First-principles data

Compound & Space group & System & Method & Remark & Highest Γ-point phonon frequency [1/cm] & experiment \\
\hline
TbWB4 & Pbam & - & DFT (r2SCAN) & without LO-TO splitting & 872 & - \\
Ca2Al2Se5 & P-3m1 & - & PBEsol+D3(BJ) & without LO-TO splitting & 474 & - \\
SrCaTi2N4 & P4mm & - & DFT (r2SCAN) & without LO-TO splitting & 836 & - \\
Cd3HgZn2Te6 & P3m1 & - & HISS+SOC & without LO-TO splitting & 193 & - \\
Zn4S2SeTe & R3m & - & Stillinger-Weber (force field) & without LO-TO splitting & 446 & - \\
C1 Mn2 Si2 Ta2 & #139 & - & hybrid DFT (HSE06) & doubtful; without LO-TO splitting & 812 & - \\
Ba1 Ca1 O6 Ti1 Zr1 & #99 & - & SevenNet-0 (machine-learned potential) & without LO-TO splitting & 794 & - \\
C2 N1 Ti6 & #136 & - & DFT (r2SCAN) & without LO-TO splitting & 691 & - \\
Co1 Mn1 Ni1 Tl1 & #216 & - & PET-OMat-S (machine-learned potential) & without LO-TO splitting & 211 & - \\
Au4 Nb1 & #87 & - & DFT (r2SCAN) & without LO-TO splitting & 158 & - \\
AuCu3Sn4 & P-3m1 & - & PET-MAD-S 1.6 (machine-learned potential) & without LO-TO splitting & 224 & - \\
B1 indium nitride & - & uniaxial [111] strain of -1% & DFT (LDA) & without LO-TO splitting & 296 & InN (F-43m): highest zone-centre phonon = 457 cm⁻¹ (film, Raman scattering) \\
Nb2 Ti1 & #65 & - & DFT-PBEsol & without LO-TO splitting & 229 & - \\
Pb3S2Se & I4/mmm & at 4 GPa & DFT-PBEsol & without LO-TO splitting & 204 & - \\
Bi1 In2 Se1 & #123 & - & DFT-PBEsol & without LO-TO splitting & 148 & - \\
Cs2 F4 Sr1 & #139 & biaxially strained by +1% in the (001) plane & DFT-PBEsol & without LO-TO splitting & 336 & - \\
Al1 C2 Ta2 Zr1 & #194 & - & PET-OMAD-S (machine-learned potential) & without LO-TO splitting & 614 & - \\
As2 Ba1 Cu2 Sr1 & #164 & - & HSE12 & without LO-TO splitting & 184 & - \\
Ag2 Hg1 S1 Sn1 Te3 & #8 & - & r²SCAN+rVV10 & without LO-TO splitting & 307 & - \\
Sm3GaO6 & Cmc21 & - & hybrid DFT (HSE06) & without LO-TO splitting & 669 & - \\
Sr2PtPd3 & R-3m & +1.6% biaxial strain in the (10-10) plane, other dimensions held & DFT (r2SCAN) & without LO-TO splitting & 195 & - \\
Ag1 O8 V3 & #11 & - & DFT (r2SCAN) & has imaginary modes; without LO-TO splitting & 1012 & - \\
lithium indium telluride & #122 & with the lattice vectors of LiGaTe2 & DFT-PBEsol & without LO-TO splitting & 388 & - \\
Al2 C6 Cl10 N2 S4 & #2 & - & PET-OMAD-S+D3(BJ) (machine-learned potential) & without LO-TO splitting & 1507 & - \\